Al₇C₃N₃ in P6₃mc / r2SCAN / heat capacity at constant volume (50 K): 6 J/(mol K) / heat capacity at constant volume (100 K): 47 J/(mol K) / heat capacity at constant volume (200 K): 143 J/(mol K) / heat capacity at constant volume (298 K): 208 J/(mol K) / heat capacity at constant volume (600 K): 285 J/(mol K) / heat capacity at constant volume (1000 K): 309 J/(mol K)
IrPd₂ in I4/mmm / PBEsol+DMFT / Sommerfeld coefficient γ: 11.259 mJ/(mol K²)
Li₃Ga(BO₃)₂ in P1̄ / r2SCAN / heat capacity at constant volume (50 K): 19 J/(mol K) / heat capacity at constant volume (100 K): 62 J/(mol K) / heat capacity at constant volume (200 K): 138 J/(mol K) / heat capacity at constant volume (298 K): 187 J/(mol K) / heat capacity at constant volume (600 K): 254 J/(mol K) / heat capacity at constant volume (1000 K): 281 J/(mol K)
Co₈Al in I4/mmm, (110) slab, 10.5 Å film / PBEsol+DMFT / Sommerfeld coefficient γ: 242.82 mJ/(mol K²)
La₂MoO₆ in I4₁/acd / r2SCAN / heat capacity at constant volume (50 K): 36.9 J/(mol K) / heat capacity at constant volume (100 K): 86.4 J/(mol K) / heat capacity at constant volume (200 K): 147.6 J/(mol K) / heat capacity at constant volume (298 K): 176.4 J/(mol K) / heat capacity at constant volume (600 K): 208.8 J/(mol K) / heat capacity at constant volume (1000 K): 218.7 J/(mol K)
Co4Ga3Sn in R-3m / r2SCAN / E_above_hull: 96 meV/atom / cohesive energy per atom: 3.88 eV/atom / N(EF): 0.28 per eV per atom / bare Sommerfeld coefficient: 5.28 mJ/(mol K²) / crystallographic density Dx: 9.29 g/cm³ / formation enthalpy with spin-orbit coupling: -0.046 eV/atom
Fe₄Rh₁₅Ir in P4/mmm / r2SCAN / E_above_hull: 21 meV/atom / cohesive energy per atom: 5.45 eV/atom / N(EF): 0.87 per eV per atom / bare Sommerfeld coefficient: 41.2 mJ/(mol K²) / crystallographic density Dx: 12 g/cm³ / formation enthalpy with spin-orbit coupling: -0.086 eV/atom
TiNi2Ga in P4/mmm / PBEsol+DMFT / Sommerfeld coefficient γ: 9.720 mJ/(mol K²)
CuAg₂Au in I4/mmm / r2SCAN / E_above_hull: 27 meV/atom / cohesive energy per atom: 3.29 eV/atom / N(EF): 0.27 per eV per atom / bare Sommerfeld coefficient: 2.52 mJ/(mol K²) / crystallographic density Dx: 12.44 g/cm³ / formation enthalpy with spin-orbit coupling: -0.029 eV/atom
Ca₈Pt₂Ag in Cm / r2SCAN / E_above_hull: 63 meV/atom / cohesive energy per atom: 3.28 eV/atom / N(EF): 0.72 per eV per atom / bare Sommerfeld coefficient: 18.7 mJ/(mol K²) / crystallographic density Dx: 4.01 g/cm³ / formation enthalpy with spin-orbit coupling: -0.455 eV/atom
Th8Co3IrSe4 in R-3m / r²SCAN+rVV10 / E_above_hull: 35 meV/atom / cohesive energy per atom: 6.34 eV/atom / N(EF): 0.81 per eV per atom / bare Sommerfeld coefficient: 30.4 mJ/(mol K²) / crystallographic density Dx: 10.3 g/cm³ / formation enthalpy with spin-orbit coupling: -1.083 eV/atom
VPdPt₂ in I4/mmm / r2SCAN / E_above_hull: 0.0 meV/atom / cohesive energy per atom: 5.52 eV/atom / N(EF): 0.67 per eV per atom / bare Sommerfeld coefficient: 6.36 mJ/(mol K²) / crystallographic density Dx: 15.57 g/cm³ / formation enthalpy with spin-orbit coupling: -0.476 eV/atom
BaMo₂O₄(PO₄)₂ in P2₁/c, element: Ba / r²SCAN, harmonic, at constant volume / r²SCAN-calculated harmonic lattice heat capacity Cv at 298 K: 286 J/(mol K)
CaAlNi4 in F-43m / PBEsol+DMFT / Sommerfeld coefficient γ: 14.868 mJ/(mol K²)
Y₂ScCu in Imm2 / r2SCAN / E_above_hull: 80 meV/atom / cohesive energy per atom: 4.10 eV/atom / N(EF): 1.11 per eV per atom / bare Sommerfeld coefficient: 10.48 mJ/(mol K²) / crystallographic density Dx: 4.77 g/cm³
silicon-nitrogen-hydrogen glass (36 at.% Si, 34 at.% N and 30 at.% H, ρ = 2.530 g/cm³) / r²SCAN+rVV10 (remark: a learned potential made the glass) / lattice vibrational entropy at 300 K: 1.113 k_B per atom / vibrational zero-point energy: 146 meV/atom
HfTiSe₂Te₂ in Pm / PBEsol+DMFT / Sommerfeld coefficient γ: 4.308 mJ/(mol K²)
WCuAl₂ in P4/mmm / PBEsol / minimum optical phonon frequency ω_min at the Γ point (imaginary modes negative): 148.6 cm⁻¹ / average linear CTE at 300 K: 9.492 10⁻⁶/K / overall Grueneisen parameter (T = 300 K): 1.769 / Cp at 300 K: 92.96 J/(mol K) / 298.15 K entropy: 118.32 J/(mol K)
ScNi₂B in P6₂22 / r2SCAN / E_above_hull: 32 meV/atom / cohesive energy per atom: 5.45 eV/atom / N(EF): 0.19 per eV per atom / bare Sommerfeld coefficient: 1.76 mJ/(mol K²) / crystallographic density Dx: 5.97 g/cm³
Nb2InB in P63/mmc / r2SCAN / E_above_hull: 19 meV/atom / cohesive energy per atom: 5.84 eV/atom / N(EF): 0.25 per eV per atom / bare Sommerfeld coefficient: 2.32 mJ/(mol K²) / crystallographic density Dx: 7.83 g/cm³
Y₆PtS₅ in C2/m / r2SCAN / E_above_hull: 0.0 meV/atom / cohesive energy per atom: 5.89 eV/atom / N(EF): 0.27 per eV per atom / bare Sommerfeld coefficient: 7.7 mJ/(mol K²) / crystallographic density Dx: 5.62 g/cm³ / formation enthalpy with spin-orbit coupling: -2.123 eV/atom
PtPdNi₂ in R3̄m, (112̄0) slab, 4.0 Å film / PBEsol+DMFT / Sommerfeld coefficient γ: 78.84 mJ/(mol K²)
C8H4O4Sn in C2 / r²SCAN+rVV10 / heat capacity at constant volume (50 K): 48 J/(mol K) / heat capacity at constant volume (100 K): 90 J/(mol K) / heat capacity at constant volume (200 K): 143 J/(mol K) / heat capacity at constant volume (298 K): 189 J/(mol K) / heat capacity at constant volume (600 K): 291 J/(mol K) / heat capacity at constant volume (1000 K): 352 J/(mol K)
NbMoN₂ in P6₃/mmc / PBEsol+DMFT / Sommerfeld coefficient γ: 2.524 mJ/(mol K²)
SrTiNiAs₂ in I4̄m2 / PBEsol+DMFT / Sommerfeld coefficient γ: 1.195 mJ/(mol K²)
MgZn₄Al in F4̄3m / r2SCAN / E_above_hull: 84 meV/atom / cohesive energy per atom: 1.87 eV/atom / N(EF): 0.33 per eV per atom / bare Sommerfeld coefficient: 4.68 mJ/(mol K²) / crystallographic density Dx: 5.52 g/cm³
NbVWMo₂ in P2₁/m / r2SCAN / E_above_hull: 48 meV/atom / cohesive energy per atom: 6.14 eV/atom / N(EF): 0.53 per eV per atom / bare Sommerfeld coefficient: 6.20 mJ/(mol K²) / crystallographic density Dx: 11.04 g/cm³ / formation enthalpy with spin-orbit coupling: -0.068 eV/atom
orthorhombic GdTiO₃, (001) slab, 5.3 Å film / PBEsol+DMFT / Sommerfeld coefficient γ: 11.775 mJ/(mol K²)
MoCo₅ in Cmmm, +3% biaxial strain in the (100) plane / PBEsol+DMFT / Sommerfeld coefficient γ: 60.90 mJ/(mol K²)
L12 SnNi₃ / PBEsol+DMFT / Sommerfeld coefficient γ: 9.204 mJ/(mol K²); vs measured: SnNi3 (P63/mmc): Sommerfeld coefficient 9 mJ/(mol K²) (from the heat capacity, on a polycrystal)
Ti₄MnCo₃ in P4/mmm / r2SCAN / E_above_hull: 0.0 meV/atom / cohesive energy per atom: 4.87 eV/atom / N(EF): 0.46 per eV per atom / bare Sommerfeld coefficient: 8.72 mJ/(mol K²) / crystallographic density Dx: 6.66 g/cm³
Fe₃Sb₂ in R3̄m / PET-OMat, harmonic, on a structure that the potential relaxed and DFT didn't / upper-to-lower edge frequency ratio of the lowest phonon band gap (machine-learning potential, 1 if no gap): 1 / ZPE (MLIP): 25.5 meV/atom / vibrational entropy at 298 K from a machine-learning potential: 189.5 J/(mol K)